Calculated properties

NaLiNb2Se4 [P-3m1] by r2SCAN => electron mass (in the ab plane) 0.78 m_e, electron mass (along c) 0.47 m_e
Gd$_{2}$ZrO$_{5}$ [Cmcm] by r2SCAN => volume 16.2 Å³ per atom
Ca$_{2}$PbHgCl$_{8}$ [P2/m] by r²SCAN + spin-orbit coupling => valence spin splitting 0.00 meV, valence spin splitting coefficient α 0.00 eV Å, conduction spin splitting 0.00 meV, conduction spin splitting coefficient α 0.00 eV Å
YCuTeS [P2$_{1}$/c], $\mathrm{Y_{Cu}}$ by r²SCAN with HSE06 band edges (remark: further charges may be stable) => transition level above valence band (+2/+1) 1.10 eV, transition level below conduction band (+2/+1) 0.04 eV, transition level above valence band (+1/0) 1.12 eV, transition level below conduction band (+1/0) 0.01 eV
RbErS$_{2}$ [R$\bar{3}$m], free holes by r²SCAN + spin-orbit coupling => highest power factor over relaxation time (300 K) 7.8 ×10¹⁰ W/(m K² s), highest power factor over relaxation time (600 K) 20 ×10¹⁰ W/(m K² s), highest power factor over relaxation time (900 K) 38 ×10¹⁰ W/(m K² s)
kesterite CZGeS [I$\bar{4}$], Cu vacancy migration, ion charge: 1, path: the easiest by HSE06 on a learned potential's paths => migration barrier 0.93 eV
YCoGa2 [Cmmm] by r2SCAN => chroma C* 16, lightness L* 79, redness a* -1, yellowness b* 16, least plasma energy over polarisations 1.32 eV, ratio of the second-greatest to the greatest of the three principal plasma energies 0.67
EuGa$_{2}$Se$_{4}$ [Cccm] by r²SCAN+rVV10 => formation energy -1.20 eV per atom
Li$_{3}$MnRuO$_{6}$ [C2] by HSE06 => computed band gap 2.59 eV
TlAgS$_{3}$ [Pnma] by r²SCAN+rVV10 => volume 23.8 Å³ per atom
Rb$_{2}$Na$_{2}$CeO$_{4}$ [C2/m] by r2SCAN => hole mass (at 8° from the normal to the ab plane) 4.5 m_e, hole mass (along b) 26 m_e, hole mass (at 8° from a) 39 m_e
Ba4Pt3 [I-43d] by r2SCAN => nearest neighbours (Ba–Pt) 3.15 Å
Na$_{3}$InP$_{2}$ [Ibam] by PBEsol => computed smallest direct gap 0.814 eV [expt.: Na3InP2 (P21/c): band gap 1.37 eV (powder, UV-Vis reflectance)]
Na$_{2}$BaPbBr$_{6}$ [R3] by r²SCAN+rVV10 => energy above hull 57 meV/atom, cohesive energy 3.39 eV/atom, density 4.31 g/cm³, formation energy with spin-orbit coupling -1.715 eV/atom
ZrIrPdSn [F$\bar{4}$3m] by r2SCAN => reflectance (450 nm) 43 %, reflectance (550 nm) 48 %, reflectance (633 nm) 48 %, reflectance (650 nm) 47 %
PtNO2F6 [Cmmm], at 1.5 GPa by r²SCAN+D3(BJ) => density of states within about 0.2 eV of the Fermi level 0.533 states/eV per atom, spin polarisation near the Fermi level -93.96 %, largest spin moment on one atom 0.416 μB
Rb$_{3}$Ge$_{2}$Br$_{5}$Cl$_{2}$ [I4/mmm] by r²SCAN+rVV10 => energy above hull 45 meV/atom, cohesive energy 3.11 eV/atom, density 3.62 g/cm³
ZrCu$_{2}$Ga [P6$_{3}$/mmc] by HSE06 => computed band gap 0.00 eV
Ti2GaSi3 [Amm2] by r2SCAN => interband ε2 (0.5 eV) 46, interband ε2 (0.75 eV) 30, interband ε2 (1 eV) 22, interband ε2 (1.25 eV) 24, interband ε2 (1.5 eV) 23, interband ε2 (2 eV) 21
BiHg4S2Cl5 [P21] by r²SCAN+rVV10 => distance to the next valence band 0.04 eV
SrAg$_{2}$NpBr$_{8}$ [P$\bar{1}$] by HSE06 => computed least direct gap 2.08 eV
FeRhPdPt [I$\bar{4}$m2] by r2SCAN => mean Bader basin volume (Fe) 10.1 Å³, mean Bader basin volume (Rh) 14.9 Å³, mean Bader basin volume (Pd) 14.7 Å³, mean Bader basin volume (Pt) 17.3 Å³
SrAuSn$_{2}$ [Cmcm] by r2SCAN => wavelength (dip in reflectance) 560 nm, reflectance (dip in reflectance) 44 %
ZnAl$_{2}$GeN$_{4}$ [I$\bar{4}$2m], $\mathrm{Ga_{Ge}}$ by r²SCAN with HSE06 band edges (remark: further charges may be stable) => transition level above valence band (0/-1) 0.90 eV, transition level below conduction band (0/-1) 3.33 eV
HoP$_{5}$ (holmium pentaphosphide) [P2$_{1}$/m] by r2SCAN => electron Frohlich coupling 0.216, electron polaron binding 5.3 meV, electron polaron mass 0.52 m_e, hole Frohlich coupling 0.238, hole polaron binding 5.8 meV, hole polaron mass 0.68 m_e
RbKPb$_{2}$Bi$_{2}$ [Imm2] by r²SCAN+rVV10 => unscreened plasma energy of free electrons 3.91 eV, least unscreened plasma energy over polarisations 0.50 eV, lowest plasmon 10.77 eV, plasmonic quality −ε1/ε2 at 633 nm 1.2, sunlight absorbed by an opaque piece 30 %, daylight through a 10 nm film 34 %
Rb2ZnTiS4 (rubidium zinc titanium sulfide) [#70] by r²SCAN+rVV10 => gap slope with pressure -7.1 meV/GPa, computed gap slope with log volume 0.14 eV, computed least direct gap slope with log volume 0.14 eV, hydrostatic bulk modulus 19.8 GPa
Li2In2SiSe6 [Cc], interstitial H by r²SCAN+rVV10 with HSE06 band edges => zero phonon line (hole capture at charge -1) 1.83 eV, relaxation energy (hole capture at charge -1) 0.55 eV, mean phonon energy (hole capture at charge -1) 21 meV, lower bound on the Huang Rhys factor (hole capture at charge -1) 26.1, classical barrier to nonradiative capture (hole capture at charge -1) 0.74 eV, emission peak if radiative (hole capture at charge -1) 1.28 eV
C$_{5}$H$_{5}$AgClN$_{3}$O$_{3}$ [P2$_{1}$2$_{1}$2] by r²SCAN+rVV10 => formation energy -0.17 eV per atom
Ti$_{8}$Ir$_{2}$Ga(110) surface [C2/m], thickness t = 12.3 Å by EV93 => density of states within about 0.2 eV of the Fermi level 1.144 states/eV per atom
diamond (carbon), $\mathrm{C_{i}}$–$\mathrm{Al_{C}}$ by r2SCAN (remark: Al_C–C_i(+2) has rearranged away from the named sites) => binding energy (positive if they attract) (Al_C(+1) + C_i(+1) → Al_C–C_i(+2)) 3.85 eV
ZrZn/CdS(0001) interface by r2SCAN => interface energy -0.84 J/m²